Measured properties

GaP (zincblende, F-43m, Z = 4, 300 K) by measurement -> cell volume 162 Å³
BiOCl (tetragonal, P4/nmm, Z = 2) by measurement -> cell volume 111 Å³
CuMnSb (F-43m, Z = 4) by measurement -> cell volume 226 Å³
FeCu2GeSe4 (I-42m, 16 atoms per cell) by measurement -> cell volume 347 Å³
ThGeO4 (zircon (β), I41/amd, 24 atoms per cell, hydrothermally prepared) by measurement -> cell volume 342 Å³
NdZnSbO (ZrCuSiAs type, tetragonal, P4/nmm, 8 atoms per cell, 300 K, X-ray diffraction) by measurement -> cell volume 164 Å³
K4CdAs2 (R-3m, hexagonal axes, Z = 3, diffraction structure determination) by measurement -> cell volume 807 Å³
CdIn2S4 (Fd-3m, Z = 8, diffraction) by measurement -> cell volume 1260 Å³
AgI (zincblende, F-43m, Z = 4, 300 K) by measurement -> cell volume 273 Å³
N2H14NiC4O6Br2 (P21/c, 58 atoms per cell, 293 K, diffraction) by measurement -> cell volume 578 Å³
YFe6Sn6 (Cmcm, Z = 16, diffraction) by measurement -> cell volume 3570 Å³
AlPt (cubic, P213, Z = 4) by measurement -> cell volume 114 Å³
La5Ti4O15 (P-3c1, 48 atoms per cell, 293 K, diffraction) by measurement -> cell volume 592 Å³
MgNi2 (C36, P63/mmc, 24 atoms per cell) by measurement -> cell volume 315 Å³
Ag8GeS6 (Pna21, Z = 4, powder X-ray diffraction) by measurement -> cell volume 1200 Å³
CuCo2S4 (carrollite, Fd-3m, 56 atoms per cell) by measurement -> cell volume 850 Å³
La3Re2O9 (P-1, Z = 2, diffraction) by measurement -> cell volume 387 Å³
CsH (Pm-3m, Z = 1, powder, 100 K) by measurement -> cell volume 56 Å³
Pt2FeCu (tulameenite, P4/mmm, 4 atoms per cell) by measurement -> cell volume 55 Å³
CdSnO3 (Pnma, 20 atoms per cell, powder) by measurement -> cell volume 240 Å³
Zn (hcp, P63/mmc, 2 atoms per cell) by measurement -> cell volume 30 Å³
Tb2Ni2Sn (P4/mbm, Z = 2, single crystal, single-crystal X-ray diffraction) by measurement -> cell volume 200 Å³
B2Mo (P6/mmm, Z = 1, diffraction) by measurement -> cell volume 25 Å³
ZnH8C8N4Cl2 (Ccce, Z = 4, 200 K, diffraction) by measurement -> cell volume 1100 Å³